Computed values

Crystal, Case, Functional, Remark, Calculated optical (excitonic) gap [eV], experiment
rock salt BaSe, structure from r2SCAN with the rVV10 vdW correction, "r2SCAN+rVV10 with independent particles and r2SCAN+rVV10's gap, where absorption reaches 1 per μm", "by direct transitions alone, 0.20 eV above the indirect gap", 2.51, band gap 3.6 eV